Simulation summary

Crystal & Space group & System & Theory & Result & observed \\
\hline
monoclinic CaSr₅O₆ & #12 & temp. 300 K & r2SCAN meta-GGA & lattice component of thermal conductivity (κ_l) 6.6 W/m·K; lattice thermal conductivity without isotope scattering 6.6 W/m·K; phonon thermal conductivity for a grain size of 100 nm 3.7 W/m·K; lattice thermal diffusivity α_L 3.0 mm²/s; C_V 2.22 MJ/(m³ K); mode-heat-capacity-weighted average anharmonic linewidth as a percentage of frequency 3.0 & - \\
orthorhombic Mn₃ZnF₈ & #21 & temp. 300 K & r2SCAN+U & lattice component of thermal conductivity (κ_l) 3.0 W/m·K; lattice thermal conductivity without isotope scattering 3.0 W/m·K; phonon thermal conductivity for a grain size of 100 nm 2.6 W/m·K; lattice thermal diffusivity α_L 1.2 mm²/s; C_V 2.49 MJ/(m³ K); mode-heat-capacity-weighted average anharmonic linewidth as a percentage of frequency 4.6 & - \\
rhombohedral TiCa₃Sr₃S₈ & #166 & temp. 600 K & r2SCAN+rVV10 & lattice component of thermal conductivity (κ_l) 2.0 W/m·K; lattice thermal conductivity without isotope scattering 2.0 W/m·K; phonon thermal conductivity for a grain size of 100 nm 1.5 W/m·K; lattice thermal diffusivity α_L 1.3 mm²/s; C_V 1.60 MJ/(m³ K); mode-heat-capacity-weighted average anharmonic linewidth as a percentage of frequency 3.8 & - \\
tetragonal Ag₂CaO₄ & #88 & temp. 600 K & r2SCAN meta-GGA & κ_L along a 5.2 W/m·K; lattice contribution to the b-axis thermal conductivity 5.2 W/m·K; κ_ph ∥ c 6.0 W/m·K & - \\
K2NiF4-type NiRb₂F₄ & - & temp. 300 K & r2SCAN+U & κ_L along a 3.5 W/m·K; lattice contribution to the b-axis thermal conductivity 3.5 W/m·K; κ_ph ∥ c 2.0 W/m·K & - \\
monoclinic BaB₂S₄ & #14 & temp. 600 K & r2SCAN meta-GGA & κ_L along a 0.93 W/m·K; lattice contribution to the b-axis thermal conductivity 1.4 W/m·K; κ_ph ∥ c 1.7 W/m·K & - \\
orthorhombic Ca₂RuO₄ (dicalcium ruthenate) & #61 & temp. 300 K & r2SCAN meta-GGA & κ_L along a 6.8 W/m·K; lattice contribution to the b-axis thermal conductivity 6.5 W/m·K; κ_ph ∥ c 6.8 W/m·K & thermal conductivity = 5.1 W/(m K) (single crystal, in the basal plane, 295 K), thermal conductivity = 1.8 W/(m K) (single crystal, along c, 295 K, time-domain thermoreflectance) \\
orthorhombic InOCl (indium oxide chloride) & #59 & temp. 600 K & r2SCAN+rVV10 & κ_L along a 5.1 W/m·K; lattice contribution to the b-axis thermal conductivity 4.5 W/m·K; κ_ph ∥ c 0.51 W/m·K & - \\
monoclinic RuNiCaO₆ & #5 & temp. 600 K & r2SCAN+U & κ_L along a 3.3 W/m·K; lattice contribution to the b-axis thermal conductivity 2.8 W/m·K; κ_ph ∥ c 1.6 W/m·K & - \\
Cu3NbSe3S & R3m & at 300 K & r2SCAN meta-GGA & lattice component of thermal conductivity (κ_l) 5.1 W/m·K; lattice thermal conductivity without isotope scattering 5.2 W/m·K; phonon thermal conductivity for a grain size of 100 nm 2.9 W/m·K; lattice thermal diffusivity α_L 2.9 mm²/s; C_V 1.74 MJ/(m³ K); mode-heat-capacity-weighted average anharmonic linewidth as a percentage of frequency 1.7 & - \\
rhombohedral CuCrO₂ (copper(I) chromite) & #166 & temp. 300 K & r2SCAN+U & κ_L along a 59 W/m·K; lattice contribution to the b-axis thermal conductivity 59 W/m·K; κ_ph ∥ c 81 W/m·K & thermal conductivity = 5.5 W/(m K) (polycrystal, 300 K) \\
trigonal InSiS₃ & #162 & temp. 600 K & r2SCAN+rVV10 & lattice component of thermal conductivity (κ_l) 2.6 W/m·K; lattice thermal conductivity without isotope scattering 2.6 W/m·K; phonon thermal conductivity for a grain size of 100 nm 1.7 W/m·K; lattice thermal diffusivity α_L 1.4 mm²/s; C_V 1.82 MJ/(m³ K); mode-heat-capacity-weighted average anharmonic linewidth as a percentage of frequency 4.0 & - \\
BeZnGe2As4 & I-4 & at 300 K & r2SCAN meta-GGA & κ_L along a 29 W/m·K; lattice contribution to the b-axis thermal conductivity 29 W/m·K; κ_ph ∥ c 26 W/m·K & - \\
Sr2SeS & R-3m & at 300 K & r2SCAN+rVV10 & κ_L along a 8.3 W/m·K; lattice contribution to the b-axis thermal conductivity 8.3 W/m·K; κ_ph ∥ c 8.5 W/m·K & - \\
monoclinic TaMgLaSrO₆ & #7 & temp. 600 K & r2SCAN meta-GGA & κ_L along a 2.2 W/m·K; lattice contribution to the b-axis thermal conductivity 1.9 W/m·K; κ_ph ∥ c 2.1 W/m·K & - \\
orthorhombic ZrMgBa₂S₅ & #36 & temp. 300 K & r2SCAN+rVV10 & lattice component of thermal conductivity (κ_l) 1.5 W/m·K; lattice thermal conductivity without isotope scattering 1.6 W/m·K; phonon thermal conductivity for a grain size of 100 nm 1.2 W/m·K; lattice thermal diffusivity α_L 1.0 mm²/s; C_V 1.51 MJ/(m³ K); mode-heat-capacity-weighted average anharmonic linewidth as a percentage of frequency 3.6 & - \\